DFT results

Compound & Space group & System & Functional & Remark & Result & experiment \\
\hline
Sn2GeS2Se4 & C2/m & sheet, 2 layers & PET-OMat-S+D3(BJ) (machine-learned potential) & - & cleaving energy 0.4 J m-2 & - \\
RbCs$_2$As & Fm-3m & - & r2SCAN meta-GGA & without LO-TO splitting & ω$_{max}$(Γ) 84 cm^-1 & - \\
Fe5IrSi2 & P-4m2 & - & phonons alone in PBEsol, with the spins held in order, at 300 K & - & phonon-limited electron mean free path at 300 K 14.7 nm; phonon-limited electrical resistivity at 300 K 15.48 μΩ-cm & - \\
LaOsRhB$_2$ & F222 & - & r2SCAN meta-GGA & - & R(450 nm) 48 %; R(550 nm) 47 %; R(633 nm) 47 %; R(650 nm) 46 % & - \\
CaAu$_2$ & P6$_3$/mmc & - & r2SCAN meta-GGA & - & bulk modulus K 68 GPa & - \\
sibirskite (CaBO$_2$(OH)) & - & at 600 K & r2SCAN meta-GGA & - & median free path of the heat carriers 9.5 nm; median heat-carrier speed 3.4 km/s; κ-weighted median phonon relaxation time 2.4 ps & - \\
C2H9N4O5P & P-1 & - & r²SCAN+rVV10 & - & oxygen 2p occupation number per atom 5.0; barycentre of the filled part of the O 2p band referenced to the valence band edge E$_v$ -2.83 eV; nitrogen 2p occupation number per atom 4.1; barycentre of the filled part of the N 2p band referenced to the valence band edge E$_v$ -4.91 eV & - \\
CsSCN & Pnma & - & BEEF-vdW & - & bulk modulus K 10 GPa & bulk modulus 13.2 GPa (adiabatic) \\
Y4Co4Ga & C2/m & - & r2SCAN meta-GGA & - & bulk modulus K 79 GPa & - \\
Hg3AsS4Br & P63mc & - & BLYP & it relaxed far from the starting structure & formation energy -0.1 eV per atom & - \\
stillwellite-type PbBPO$_5$ & - & mobile electrons & r²SCAN+SOC & - & peak thermoelectric power factor per relaxation time at 300 K 8.4 ×10¹⁰ W/(m K² s); peak thermoelectric power factor per relaxation time at 600 K 12 ×10¹⁰ W/(m K² s); peak thermoelectric power factor per relaxation time at 900 K 14 ×10¹⁰ W/(m K² s) & - \\
Ba2Au6Sn3 & P-62m & - & r2SCAN meta-GGA & - & C$_{abs}$/V of a small sphere in water (400–700 nm) 22 μm²/μm³; C$_{abs}$/V of a small sphere in water (700–1350 nm) 6.6 μm²/μm³ & - \\
WMo2Ru5 & Fmm2 & - & rev-vdW-DF2 & - & mean density of states in a window of roughly ±0.4 eV centred on E$_F$ 0.838 states/eV per atom & - \\
Ca$_5$Pt$_2$In & I4/mcm & - & r2SCAN meta-GGA & - & V$_{zz}$(In) 1.85 ×10²¹ V/m²; quadrupole asymmetry parameter for indium 0.00; abs(C$_Q$) for In 34.6 MHz; In NQR frequency ν$_{NQR}$ (highest line) 5.77 MHz & - \\
ScZrN2 & P4/mmm & Sb substituting for Sc, 1 in 8 & rMS-RPBEl & doubtful: it includes the strain energy of another functional's geometry & substitution energy 7.0 eV & - \\
TbCl2F & C2/c, monoclinic & - & r2SCAN meta-GGA & - & closest Tb–F contact distance 2.17 Å; closest Tb–Cl contact distance 2.80 Å & - \\
Ag$_2$HgGeTeSe$_3$ & Cm & - & r²SCAN+rVV10 & - & energy width of the hyperbolic regime 0.00 eV; chroma √(a*² + b*²) 3; color coordinate L* 63; a* 1; b* color value (+ yellow, − blue) 3; fraction of incident solar radiation absorbed by a flat surface 69 % & - \\
LiRuS3 & R-3 & - & HSE06 hybrid DFT & doubtful: it includes the strain energy of another functional's geometry & formation energy -0.4 eV per atom & - \\
C$_4$H$_9$Br$_3$FMnN & P2$_1$ & - & HSE06 hybrid DFT & - & theoretical smallest direct band-gap energy E$_g$,dir 5.06 eV & - \\
ErSb$_2$O$_4$Cl & P4/mmm & - & r²SCAN shifted to the HSE06 gap & 4f levels left out & theoretical absorption onset relative to the band gap 0.74 eV; threshold energy for direct absorption of 10 per micrometer 4.01 eV; α$_{direct}$ at λ = 589 nm 0.00 per μm; photovoltaic efficiency limit of a 0.5 μm film from direct optical transitions 7.5 % & - \\
Sr2PdGa4Ge3 & P-4m2 & - & r2SCAN meta-GGA & - & lightness (L*) 81; a* coordinate in CIELAB color space 1; b* 3; C*$_{ab}$ 3 & - \\
Cu$_2$In$_2$SiS$_6$ & Cc & - & r2SCAN meta-GGA & - & net magnetic moment μ 0.0 Bohr magnetons per atom & - \\
C16H20Cl2FeMnN6O2 & P-1 & - & r²SCAN+rVV10 & - & 300 K effective density of valence-band states N$_V$ 5.8e+20 per cm³; valence-band separation E$_{v1}$ − E$_{v2}$ within the VBM spin channel 0.15 eV; absolute energy difference between the majority- and minority-spin VBMs 0.30 eV & - \\
Y$_3$GaO$_6$ & Cmc2$_1$ & - & r2SCAN meta-GGA & - & low-frequency dielectric constant 14 & - \\